HgH2 (mercury dihydride) [P42/mnm, #136] by DFT-PBEsol → G_VRH 6.73 GPa, modulus of elasticity (Hill average) 17.45 GPa, C11 17.87 GPa, C12 13.75 GPa, C13 10.28 GPa
Ti2W3CuC4 [P-6m2] by DFT-r2SCAN → ΔEf -0.36 eV atom⁻¹
Zn3LuCsSe5 [R3m, #160] by a fit to the RPA's screening (on r²SCAN's bands) → inverse screening length 1.22 Å⁻¹
TaPaCs2O6 [Fm-3m, #225] by DFT-r2SCAN → magnetic moment 0.00 μ_B/atom
SrBa5C12O12N12 [R-3, #148] by r²SCAN+rVV10 → mean atomic volume 13.3 Å³/atom
ZnMo2Ti4Ge [R3m, #160] by DFT-r2SCAN → maximum local magnetic moment 0.77 μ_B, spontaneous magnetization 0.11 T, abs((N_↑ − N_↓)/(N_↑ + N_↓)) at EF 4 %
RuSm3 [Pnma, #62] by DFT-PBE → ΔEf -0.22 eV atom⁻¹
ferroelectric sodium nitrite by r²SCAN+rVV10 → bulk modulus 33 GPa [measured: bulk modulus = 21.9 GPa (single crystal, X-ray diffraction in a diamond anvil cell)]
Rb2Mn3O2(SeO3)2 [C2] by DFT-r2SCAN → volumetric mass density 4.13 g cm⁻³, cohesive energy 4.10 eV atom⁻¹
Ir2MgO6 [P42/mnm, #136] by DFT-r2SCAN → calculated E_gap 0.00 eV
4H-SiC, doped with 10^20.2 cm⁻³ Al, grown at 2200 °C with anion share 1 and 10^−2.5 bar of hydrogen, annealed at 1950 °C by VASP (PBEsol with hybrid band edges) (remark: hydrogen from H2 or its compound with the anion, whichever gives it the lower chemical potential) → decimal logarithm of the hole number density per cubic centimetre 17.84, log10 of the compensating charge concentration in cm⁻³ 17.87, log10 dopant solubility [cm^-3] 20.36, dopant chemical potential relative to saturation -0.126 eV
α-MoCl4 [C2/m] by r²SCAN+U+rVV10 → ΔEf -1.03 eV atom⁻¹ [measured: formation enthalpy = -1.045 eV/atom (monoclinic, 298 K)]
SnCs6I2 [Fm-3m, #225] by DFT-PBE → ΔEf -0.54 eV atom⁻¹
NbSc2C2 [P3m1, #156] by r²SCAN+rVV10 → spin polarization of the current (negative for minority spin) 0.0 %, √⟨v_F²⟩ 3.51 10⁵ m/s, lowest plasma frequency ωp along any direction 0.33 eV, ρλ 25.5 10⁻¹⁶ Ω m², resistivity–mean free path product along the most favorable axis 17.1 10⁻¹⁶ Ω m², plasma frequency maximized over polarization directions 3.32 eV
TiZrHfN3 [P3m1, #156] by TPSS → density of states within about 0.4 eV of the Fermi energy 0.349 states/eV per atom
Bi4PtPd [P4/mmm, #123] by r²SCAN+rVV10 → ΔEf -0.21 eV atom⁻¹
Np3Ga8 [P6/mmm] by DFT-r2SCAN → maximum local magnetic moment 3.89 μ_B, spontaneous magnetization 0.65 T, abs((N_↑ − N_↓)/(N_↑ + N_↓)) at EF 8 %, energy change from FM to the most stable non-FM ordering 56 meV per magnetic atom
InKSe2 [I4/mcm, #140] by DFT (LDA) (remark: without LO-TO splitting) → highest-frequency Γ mode without LO–TO splitting 237 cm-1
Cu3CsS2 [P-3m1, #164] by DFT-HSE06 → calculated min. direct gap 2.87 eV
AgCSO3F3 (silver trifluoromethanesulfonate) [R3, #146] by DFT-r2SCAN → mean atomic volume 16.4 Å³/atom [measured: AgCSO3F3 (R-3): volume = 14.78 Å³/atom (100 K, diffraction)]
Rh3Lu [Pm-3m, #221] by DFT-r2SCAN → transparency bandwidth above the lowest plasmon energy 0.00 eV, width of the photon-energy range with indefinite permittivity 0.00 eV, C* (CIE L*C*h) 3, CIELAB L* 89, color coordinate a* -1, b* color value (+ yellow, − blue) 3
Fe3Na2O4N [P21, #4] by DFT-r2SCAN → volumetric mass density 3.75 g cm⁻³, cohesive energy 4.65 eV atom⁻¹
OsC3O3I3 [P-1] by r²SCAN+D3 → mean atomic volume 24.4 Å³/atom
CsGeBr2Cl [Pmn21] by r²SCAN+rVV10 → mean atomic volume 34.0 Å³/atom
rock-salt hafnium nitride [Fm-3m, #225] by PET-OMat-S (machine-learned potential) → bulk modulus 255 GPa [measured: bulk modulus = 260 GPa]
LuNiGa2 [Cmcm] by DFT-r2SCAN → volumetric mass density 9.54 g cm⁻³, energy relative to competing phases -44 meV/atom, cohesive energy 4.35 eV atom⁻¹, DOS at EF 0.33 per eV per atom
ZnMgO2 [P-4m2, #115] by DFT-PBE → conduction-band effective mass 0.24 mₑ
BiAuK2 [Cmcm, #63] by DFT-HSE06 → calculated E_gap 1.45 eV
WCr7O12 [R-3, #148] by r²SCAN+U → maximum local magnetic moment 2.47 μ_B, spontaneous magnetization 0.00 T, energy change from FM to the most stable non-FM ordering -117 meV per magnetic atom
Li3FeF6 [R-3] by DFT-HSE06 → magnetic moment 0.00 μ_B/atom
La4O5 [P-3m1, #164] by DFT-r2SCAN → volumetric mass density 6.00 g cm⁻³, energy relative to competing phases 33 meV/atom, cohesive energy 6.70 eV atom⁻¹
β-manganese dioxide, double counting: following, kelvin: 600 by PBEsol+DMFT at 600 K → relative DMFT spectral weight of the magnetic ions at the poorer gap edge (taken as 0 for no gap or a gap set by a wide band) 55 %